Computed values

Calculations on LaRhIn5 (P4/mmm, no. 123) with DFT (r2SCAN) yield an ω_max of 182 cm⁻¹, a centroid of the phonon DOS of 110 cm⁻¹, a ΘD from the first moment of the phonon DOS of 210 K, a maximum phonon gap of 0 cm⁻¹, a vibrational energy at 0 K of 20.4 meV atom⁻¹ and a specific heat capacity at constant volume cV (T = 298 K) of 0.208 J/(g K). In experiments on LaRhIn5 (P4/mmm), the Debye temperature is 245 K (calorimetric, specific heat).
Calculations on Bi2OS2 (C2/m, no. 12) with r²SCAN+rVV10 yield an ω_max of 607 cm⁻¹, a frequency of the highest longitudinal optical (LO) mode at the Γ point of 580 cm⁻¹, a centroid of the phonon DOS of 198 cm⁻¹, a ΘD from the first moment of the phonon DOS of 380 K, a maximum phonon gap of 20 cm⁻¹ and a vibrational energy at 0 K of 36.9 meV atom⁻¹.
With r²SCAN+rVV10, we obtain for anti-Th3P4-type La4Sb3 an ω_max of 145 cm⁻¹, a centroid of the phonon DOS of 97 cm⁻¹, a ΘD from the first moment of the phonon DOS of 186 K, a maximum phonon gap of 17 cm⁻¹, a vibrational energy at 0 K of 18.0 meV atom⁻¹ and a specific heat capacity at constant volume cV (T = 298 K) of 0.186 J/(g K).
With DFT (r2SCAN), we obtain for ScGaO3 (R-3, no. 148) an ω_max of 718 cm⁻¹, a frequency of the highest longitudinal optical (LO) mode at the Γ point of 718 cm⁻¹, a centroid of the phonon DOS of 372 cm⁻¹, a ΘD from the first moment of the phonon DOS of 713 K, a maximum phonon gap of 0 cm⁻¹ and a vibrational energy at 0 K of 69.1 meV atom⁻¹.
With DFT (r2SCAN), we obtain for PrCuS2 (P2_1/c, no. 14) an ω_max of 315 cm⁻¹, a frequency of the highest longitudinal optical (LO) mode at the Γ point of 315 cm⁻¹, a centroid of the phonon DOS of 173 cm⁻¹, a ΘD from the first moment of the phonon DOS of 333 K, a maximum phonon gap of 10 cm⁻¹ and a vibrational energy at 0 K of 32.3 meV atom⁻¹.
Calculations on CrSbSe3 (Pnma) with r²SCAN+rVV10 yield an ω_max of 282 cm⁻¹, a centroid of the phonon DOS of 154 cm⁻¹, a ΘD from the first moment of the phonon DOS of 295 K, a maximum phonon gap of 0 cm⁻¹, a vibrational energy at 0 K of 28.6 meV atom⁻¹ and a specific heat capacity at constant volume cV (T = 298 K) of 0.288 J/(g K).
With r²SCAN+rVV10, we obtain for Bi2Sb2S3 (R-3m) (remark: may be too low, without LO-TO splitting) an ω_max of 251 cm⁻¹.
Calculations on MnFeSbO6 (P4_2nm, no. 102) with r²SCAN+U yield an ω_max of 773 cm⁻¹, a centroid of the phonon DOS of 408 cm⁻¹, a ΘD from the first moment of the phonon DOS of 782 K, a maximum phonon gap of 50 cm⁻¹, a vibrational energy at 0 K of 75.8 meV atom⁻¹ and a specific heat capacity at constant volume cV (T = 298 K) of 0.491 J/(g K).